Simulation summary

With r2SCAN, we obtain for Np4Ru7Sb6 (Im-3m, No. 229) a volume of 19.9 Å^3/atom.

Calculations on SrCa3Au4 (P3m1) with r2SCAN yield a volume of 30.6 Å^3/atom.

With HSE06+D3(BJ), we obtain for CH4N2O (P4/nmm) a volume of 8.9 Å^3/atom.

With r²SCAN+D3(BJ)-ATM, we obtain for ZrMo (P4/nmm, No. 129) a volume of 18.8 Å^3/atom.

With GFN1-xTB (tight binding), we obtain for In4P3Sb (Amm2, No. 38) (ε_biax = +0.75% in the (100) plane) a volume of 28.4 Å^3/atom.

Calculations on GdNi7O12 (Im-3, No. 204) with r²SCAN+U yield a volume of 9.3 Å^3/atom.

With r²SCAN+rVV10, we obtain for RbSeS4 (P-1, No. 2) a volume of 27.9 Å^3/atom.

Experiment gives NaCdAlF6 (Pnma) a volume of 12.52 Å³/atom (diffraction). With r2SCAN, we obtain for NaCdAlF6 (Pnma, No. 62) a volume of 12.5 Å^3/atom.

With rev-vdW-DF2, we obtain for NaSnAs (R-3m) a volume of 26.1 Å^3/atom.

Calculations on HfTaWMo (Cmm2, No. 35) with LDA yield a volume of 16.6 Å^3/atom.

Calculations on Y3Au4Ge4 (Immm, No. 71) with r2SCAN yield a volume of 20.1 Å^3/atom.

Calculations on NaU2O2Br6 (Immm, No. 71) with r²SCAN+rVV10 yield a volume of 28.8 Å^3/atom.

Calculations on Hf(CO3)2 (P21/c) with r2SCAN yield a volume of 12.8 Å^3/atom.

Measurements on LiSrAs (Pnma) find a volume of 23.13 Å³/atom (295 K, diffraction). With LDA, we obtain for LiSrAs (P4/nmm, No. 129) a volume of 22.0 Å^3/atom.

With r2SCAN, we obtain for CuSnSbS4 (Imma) a volume of 21.8 Å^3/atom.

Calculations on ErPtZn (Pnma, No. 62) with r2SCAN yield a volume of 18.8 Å^3/atom.